Simulation summary

La(SeO4)F [C2/m] was studied in r2SCAN meta-GGA, where its vibrational entropy (50 K) equals 20.3 J/(mol K), its vibrational entropy (100 K) equals 57.4 J/(mol K), its vibrational entropy (200 K) equals 121.8 J/(mol K), its vibrational entropy (298 K) equals 171.5 J/(mol K), its vibrational entropy (600 K) equals 275.1 J/(mol K) and its vibrational entropy (1000 K) equals 359.8 J/(mol K). Within r2SCAN meta-GGA, Ca₄TiN₄ [P1̄] is found to have an isochoric heat capacity (50 K) of 20.7 J/(mol K), an isochoric heat capacity (100 K) of 73.8 J/(mol K), an isochoric heat capacity (200 K) of 146.7 J/(mol K), an isochoric heat capacity (298 K) of 180.0 J/(mol K), an isochoric heat capacity (600 K) of 211.5 J/(mol K) and an isochoric heat capacity (1000 K) of 219.6 J/(mol K). Within r2SCAN meta-GGA, Ti₅Mn₇ [P3̄m1] is found to have a cohesive energy of 3.93 eV/atom, a states at Fermi level of 0.65 per eV per atom, an unenhanced Sommerfeld coefficient of 18.5 mJ/(mol K²) and a density of 6.02 g/cm³. Within r2SCAN meta-GGA, Ba4ScPu3O12 [Im-3m] is found to have an energy above hull of 37 meV/atom, a cohesive energy of 6.12 eV/atom, a states at Fermi level of 0.17 per eV per atom, an unenhanced Sommerfeld coefficient of 7.8 mJ/(mol K²), a density of 7.81 g/cm³ and a formation energy with spin-orbit coupling of -3.358 eV/atom. Na3Np2HfS6 [C2/m] was studied in r2SCAN meta-GGA, where its energy above hull equals 37 meV/atom, its cohesive energy equals 4.82 eV/atom, its states at Fermi level equals 0.31 per eV per atom, its unenhanced Sommerfeld coefficient equals 8.8 mJ/(mol K²), its density equals 5.68 g/cm³ and its formation energy with spin-orbit coupling equals -1.761 eV/atom. Within r2SCAN meta-GGA, Y₆C₂ON₂ [C2/m] is found to have an energy above hull of 27 meV/atom, a cohesive energy of 6.27 eV/atom, a states at Fermi level of 0.28 per eV per atom, an unenhanced Sommerfeld coefficient of 7.3 mJ/(mol K²) and a density of 5.36 g/cm³. Within PBEsol+DMFT, CaIrFeGe₂ [I4̄m2] is found to have an electronic heat capacity coefficient γ of 16.865 mJ/(mol K²). GeTa2Te6 [P1] was studied in PET-MAD, harmonic, on a structure that the potential relaxed and DFT didn't, where its ratio of the lowest phonon gap's upper edge to its lower (1 if there is no gap) by a learned potential equals 1, its zero-point energy by a learned potential equals 21.3 meV per atom and its vibrational entropy at 298 K by a learned potential equals 387.0 J/(mol K). Within r2SCAN meta-GGA, TaNbSi₂P₂ [P4mm] is found to have an energy above hull of 22 meV/atom, a cohesive energy of 5.77 eV/atom, a states at Fermi level of 0.24 per eV per atom, an unenhanced Sommerfeld coefficient of 3.36 mJ/(mol K²), a density of 7.17 g/cm³ and a formation energy with spin-orbit coupling of -0.687 eV/atom. HfZnP [P3m1] was studied in PET-MAD, harmonic, on a structure that the potential relaxed and DFT didn't, where its ratio of the lowest phonon gap's upper edge to its lower (1 if there is no gap) by a learned potential equals 1.12, its zero-point energy by a learned potential equals 36.1 meV per atom and its vibrational entropy at 298 K by a learned potential equals 97.2 J/(mol K). In experiments on MgPt3 (Pm-3m), the formation enthalpy is -178 kJ/mol (powder, 298 K, solution calorimetry in tin). MgPt₃ [I4/mmm] was studied in r2SCAN meta-GGA, where its energy above hull equals 26 meV/atom, its cohesive energy equals 5.29 eV/atom, its states at Fermi level equals 0.75 per eV per atom, its unenhanced Sommerfeld coefficient equals 7.08 mJ/(mol K²), its density equals 16.62 g/cm³ and its formation energy with spin-orbit coupling equals -0.570 eV/atom. Within PBEsol+DMFT, TiFe₂Al [Fm3̄m] is found to have an electronic heat capacity coefficient γ of 19.816 mJ/(mol K²).